DFT results

1. SnBi2S4 [R-3m]: DFT-r2SCAN V/N 27 Å³/atom
2. BaPdCd [P63/mmc]: DFT-r2SCAN E_f -0.5 eV/atom
3. Rh2YB2C [I4/mmm]: isotropic Eliashberg theory in PBEsol isotropic Eliashberg Tc 0.2 K
4. C [Fd-3m], +0.8% biaxial strain in the (001) plane: AIREBO (force field) strain energy Es 2.654 meV per atom, ⟨σ∥⟩ (tension positive) 9.260 GPa
5. CrPdKF6 [F-43m]: r²SCAN+U+rVV10 magnetic moment 0.6 μB/atom
6. CsMnWBr6 [Pmma]: r²SCAN+U+rVV10 E_f -1.1 eV/atom
7. PdBaGe [P2_13]: r²SCAN+rVV10 magnetic moment 0.0 μB/atom
8. InOF [R-3m]: PET-MAD-S 1.6 (machine-learned potential) V/N 12 Å³/atom [experiment: InOF (Fddd): volume = 12.48 Å³/atom (diffraction)]
9. TaN [P-62m], +4.5% shear strain between [11-20] and [1-100]: DFT-r2SCAN bulk resistivity at room temperature 12 μΩ·cm [experiment: unstrained TaN (ε, P-62m): resistivity = 128 μΩ cm]
10. HfNiAl [P-62m], no spin: DFT-PBE mass density 9.28 g/cm3, atomisation energy per atom 5.51 eV/atom, N(EF) 0.39 per eV per atom
11. rock-salt TiB [Fm-3m]: DFT-PBEsol (remark: without LO-TO splitting) highest optical phonon frequency at Γ 538 1/cm
12. TiV2Cl6 [C2/m]: r²SCAN+rVV10 mass density 3.20 g/cm3, energy relative to the most stable decomposition products -3 meV per atom, atomisation energy per atom 4.32 eV/atom